DFT results

Task: estimate the PBEsol+SOC result for TiNbMoCo in F-43m.
Answer: mean density of states in a window of roughly ±0.2 eV centred on EF 0.624 states/eV per atom, largest atomic spin magnetic moment 0.319 μB and maximum absolute site-resolved orbital moment m_orb 0.019 μB

Q: What does r²SCAN give for Ni5Zn2Sb in I4/mmm?
A: The shear elastic modulus is 70.2 GPa, the Young's modulus E is 186 GPa, the Poisson ratio is 0.33, the crystal density is 9.38 g/cc, the bulk modulus −V(∂P/∂V) is 177 GPa and the universal anisotropy index A^U is 0.81.

Q: What does r²SCAN give for SrAgScSe3 in P21/m?
A: The hole effective mass along b is 0.28 m0, the mh at 11° to the (100) plane normal is 1.4 m0 and the hole effective mass at 11° from the c axis is 3.3 m0.

Q: What does GGA-PBEsol give for HfPbO4 in I41/a?
A: The formation energy from the elements is -2.18 eV per atom.

Q: What does GGA-PBEsol give for Hg4SSe2Te in R3m?
A: The calculated band gap is 0.00 eV.

Task: estimate the r²SCAN result for Pt6ZnIn in P4/mmm.
Answer: dNN(Pt–Pt) 2.74 Å, shortest Pt–Zn bond length 2.74 Å and shortest Pt–In bond length 2.80 Å

Task: estimate the r²SCAN result for LaFeSi2 in Pnma.
Answer: magnetic moment per atom 0.00 Bohr magnetons per atom

Q: What does r2SCAN with HSE06's shift give for amorphous Si76C24 at 2.428 g/cm³ (remark: a learned potential made the glass; this method failed a lab check: refractive index)?
A: The optical constant n at 633 nm is 3.701.

Task: estimate the HSE result for RbSbOF4 in P21/m.
Answer: calculated band gap 5.68 eV

Q: What does HSE give for phosphorus hopping between interstitial positions in rhombohedral yttrium oxide fluoride (charge state -1)?
A: The 3D migration energy barrier Em is 1.10 eV.

Task: estimate the r²SCAN result for Mg6RhPt in I4/mmm.
Answer: calculated electronic band gap Eg with SOC included 0.00 eV

Q: What does r²SCAN give for Y2Pd3AuGa4 in P-4m2?
A: The reflectance at a wavelength of 450 nm is 45 %, the reflectance at a wavelength of 550 nm is 57 %, the reflectance at a wavelength of 633 nm is 70 % and the reflectance at a wavelength of 650 nm is 71 %.

Q: What does r²SCAN give for Ti3Fe2Ag in P4/mmm?
A: The TN is 783 K, the mean-field ordering temperature is 1020 K and the TCW is 970 K.

Task: estimate the r²SCAN result for LaIn(AsO4)2 in I-4.
Answer: formation energy relative to the convex hull 67 meV atom⁻¹, crystal binding energy relative to isolated atoms 4.94 eV per atom and crystal density 6.06 g/cc

Q: What does r²SCAN give for AgGe2AsS6 in C2/c?
A: The average Bader volume of Ag is 19.6 Å^3, the average Bader volume of Ge is 13.2 Å^3, the average Bader volume of As is 20.1 Å^3 and the average Bader volume of S is 26.3 Å^3.

Q: What does r2SCAN + spin-orbit coupling give for free holes in melilite-type Sr2ZnGe2OS6?
A: The Seebeck coefficient at 600 K and a carrier concentration of 1e+18 cm⁻³ is 763 μV K⁻¹, the Seebeck coefficient at 600 K and a carrier concentration of 1e+19 cm⁻³ is 565 μV K⁻¹, the Seebeck coefficient at 600 K and a carrier concentration of 1e+20 cm⁻³ is 367 μV K⁻¹ and the Seebeck coefficient at 600 K and a carrier concentration of 1e+21 cm⁻³ is 171 μV K⁻¹.

Q: What does r2SCAN with HSE06 band edges give for Mg on Sc's site in Sr6Sc2Al4O15 in C2?
A: The PL FWHM (300 K, electron capture, initial charge 0) is 0.73 eV.

Task: estimate the r²SCAN result for Ba2CaLa in P4mm.
Answer: resistivity–mean free path product along the worst axis 115 ×10⁻¹⁶ Ω m² and spin polarisation of the current 16 %

Q: What does r²SCAN give for Mg2GaSbN4 in Pmn21?
A: The volume per atom is 12.8 A^3/atom.

Task: estimate the r²SCAN result for Mg8Co3Cu5Sb8 in R3m.
Answer: bulk modulus 72 GPa

Task: estimate the r²SCAN result for copper metagermanate in Pbam.
Answer: average electron effective mass 19.00 m0

Q: What does r²SCAN give for NaCl-type yttrium monoselenide (3 GPa)?
A: The lattice parameter a is 5.696 Å, the crystal density is 6.033 g/cc, the mean NN distance is 2.848 Å, the distance from selenium to the closest atom in its first coordination shell is 2.848 Å, the maximum first-shell bond length around selenium is 2.848 Å and the relative change in volume ΔV/V0 is -3.250 %.
In experiments on YSe (Fm-3m) at ambient pressure, a = 5.701 Å (powder X-ray diffraction).

Q: What does r2SCAN+rVV10 give for RbCuMgSe2 in Cmme?
A: The volume per atom is 26.4 A^3/atom.

Q: What does r²SCAN give for Tl4Mo5O17 in P-1?
A: The number of electrons in occupied 6s states per Tl atom is 1.9, the barycentre of the filled part of the Tl 6s band referenced to the valence band edge Ev is -2.37 eV, the number of electrons in occupied 6p states per Tl atom is 0.5, the barycentre of the filled part of the Tl 6p band referenced to the valence band edge Ev is -3.13 eV, the number of electrons in occupied 4d states per Mo atom is 3.4 and the barycentre of the filled part of the Mo 4d band referenced to the valence band edge Ev is -4.36 eV.